{"formula": "LiScTiO4", "sg": "Imma", "xc": "r2SCAN+SOC", "spin splitting of the valence band [meV]": 0.00, "k-linear spin-splitting coefficient of the valence band [eV Å]": 0.00, "spin-orbit-induced spin splitting in the conduction band [meV]": 0.00, "linear spin-splitting coefficient of the conduction band [eV Å]": 0.00}
{"formula": "Ca2AsPO7", "sg": "Cm", "xc": "DFT-r2SCAN", "average volume per atom [Å^3/atom]": 13.7}
{"formula": "BiTiRuO6", "sg": "P312", "xc": "r2SCAN+SOC", "MAE per unit volume [MJ/m³]": 0.20, "magneto-crystalline anisotropy energy E_MCA [meV per magnetic atom]": 0.14}
{"formula": "PNO2F6", "sg": "Cmmm", "case": "external pressure of 1.5 GPa", "xc": "HSE06+D3", "calculated Eg [eV]": 5.46}
{"formula": "ZnSe", "sg": "P42/mnm", "case": "(110) surface, 12.1 Å film", "measured": "ZnSe (F-43m): surface electron affinity 4.12 eV ((110) face, photoemission ionisation energy minus band gap)", "xc": "HSEsol", "remark": "doubtful: the cell's symmetry or starting geometry may have kept it from a lower structure", "surface electron affinity χ [eV]": 4.73}
{"formula": "BaYB12", "sg": "Fm-3m", "xc": "DFT-r2SCAN", "unscreened plasma energy of the conduction electrons [eV]": 4.08, "ħω of the lowest plasmon [eV]": 1.52, "onset of interband transitions [eV]": 0.35, "spectral width of the transmission window above the plasmon [eV]": 0.55, "opaque-surface solar absorptance α_sol [%]": 60, "daylight transmittance of a 10 nm film [%]": 75}
{"formula": "AgPtF5", "sg": "C2/c", "case": "(0 1 0)-oriented surface, 2 F termination above Ag, from the bulk band edges", "xc": "DFT-HSE06", "surface ionisation energy [eV]": 8.15}
{"formula": "LaZr2Sn", "sg": "Cmcm", "xc": "DFT-r2SCAN", "compression modulus [GPa]": 67}
{"formula": "Y2Ir4CuGe3", "sg": "P-4m2", "xc": "DFT-r2SCAN", "shear elastic modulus [GPa]": 45.7, "Young's modulus of elasticity [GPa]": 126, "Poisson's coefficient ν": 0.38, "ρ_calc [g/cc]": 11.7, "K [GPa]": 175, "universal anisotropy index A^U": 0.19}
{"formula": "hexagonal La2O3", "sg": "P-3m1", "case": "Al on La's site next to interstitial H", "xc": "DFT-HSE06", "binding energy (> 0 is attractive) for Al(La)⁰ + H(i)⁺¹ → (Al(La)-H(i))⁺¹ [eV]": 0.85, "binding energy (> 0 is attractive) for Al(La)⁰ + H(i)⁻¹ → (Al(La)-H(i))⁻¹ [eV]": 0.31}
{"formula": "PbTi2O6", "sg": "C2/m", "xc": "DFT-r2SCAN", "stiffness coefficient c46 [GPa]": 5.7}
{"formula": "NaBaPdH3", "sg": "P6_3/mmc", "case": "(0001)-oriented surface, a half layer of Na termination above BaPdH3, from the bulk band edges", "xc": "DFT-r2SCAN", "surface electron affinity χ [eV]": 0.81}
{"formula": "PdAg3", "sg": "I4/mmm", "xc": "DFT-r2SCAN", "absorptive part of the interband relative permittivity at 3 eV": 7.7, "absorptive part of the interband relative permittivity at 5 eV": 3.9}
{"formula": "NbRhCu4", "sg": "F-43m", "case": "external pressure of 3 GPa", "xc": "DFT-HSE06", "average volume per atom [Å^3/atom]": 12.6}
{"formula": "Li5TaO5", "sg": "C2/c", "xc": "DFT-r2SCAN", "mh at 5° to the (100) plane normal [m₀]": 1.5, "m* of holes at 5° from the c-axis [m₀]": 6.6}
{"formula": "film of Nb2AlC(0001) (P6_3/mmc) on TiSi2(010) (Fddd), fit 2", "xc": "r2SCAN+rVV10", "work of interfacial separation [J m-2]": 4.28, "minimum interfacial distance [Å]": 2.52, "CPD [eV]": 0.399}
{"formula": "Cs2CaHgCl6", "sg": "Fm-3m", "xc": "r2SCAN+rVV10 shifted to the HSE06 gap", "photon energy at which the direct absorption coefficient reaches 10 μm⁻¹ [eV]": 4.80, "optical absorption coefficient for vertical transitions at a wavelength of 589 nm [per μm]": 0.00, "maximum theoretical PV efficiency for a 0.5-micrometer-thick absorber (direct absorption only) [%]": 0.0}
{"formula": "Cu2GaAlS4", "sg": "I-4", "xc": "DFT-r2SCAN", "electron Fröhlich parameter αe": 0.299, "polaron binding energy for electrons [meV]": 14, "polaron effective mass m*p (electron) [m₀]": 0.24, "hole–LO-phonon Fröhlich coupling αh": 0.607, "hole polaron binding energy [meV]": 28}
{"formula": "NbPd14Sb", "sg": "P4/mmm", "xc": "DFT-r2SCAN", "mean Bader charge on niobium atoms [e]": 1.57, "mean Bader charge on palladium atoms [e]": -0.17, "mean Bader charge on antimony atoms [e]": 0.74}
{"formula": "CrSi", "sg": "P2_13", "xc": "DFT-r2SCAN", "remark": "metallic, and in good metals electrons carry most of the heat", "ratio of bulk modulus to shear modulus": 1.41, "speed of longitudinal sound waves [km s⁻¹]": 7.58, "speed of sound (transverse waves) [km s⁻¹]": 4.58, "average sound velocity [km s⁻¹]": 5.06, "Debye temp. [K]": 652, "minimum lattice thermal conductivity [W m-1 K-1]": 1.7}
{"formula": "Sb8Se9S3", "sg": "P-1", "xc": "r2SCAN+rVV10 shifted to the HSE06 gap", "long-wavelength limit of the optical refractive index n∞": 3.70, "electronic contribution to the dielectric constant": 13.7, "589 nm refractive index": 4.94, "birefringence in the long-wavelength limit": 0.581, "Δn(589 nm)": 1.316, "photon energy at which the direct absorption coefficient reaches 1 μm⁻¹ [eV]": 1.64}
{"formula": "Ag2CuSbS4", "sg": "I-42m", "xc": "DFT-r2SCAN", "opaque-surface solar absorptance α_sol [%]": 72, "daylight transmittance of a 10 nm film [%]": 72, "width of the hyperbolic region [eV]": 0.00, "mean imaginary dielectric constant ε₂ due to interband transitions at wavelengths of 800 to 2500 nm": 7.2}
{"formula": "Nb5C2", "sg": "C2/c", "xc": "DFT-r2SCAN", "ρ_calc [g/cc]": 7.83, "decomposition energy ΔEd (compound minus competing phases) [meV atom⁻¹]": 89, "cohesive energy [eV atom⁻¹]": 7.19, "total DOS at the Fermi energy [per eV per atom]": 0.55}
{"formula": "CsNS2O4F2", "sg": "P2_1/c", "xc": "DFT-r2SCAN", "cesium 5p occupation number per atom": 6.0, "band center ε_5p − E_VBM of occupied Cs states [eV]": -5.02, "nitrogen 2p occupation number per atom": 4.2, "band center ε_2p − E_VBM of occupied N states [eV]": -2.55, "sulfur 3p occupation number per atom": 1.4, "band center ε_3p − E_VBM of occupied S states [eV]": -6.49}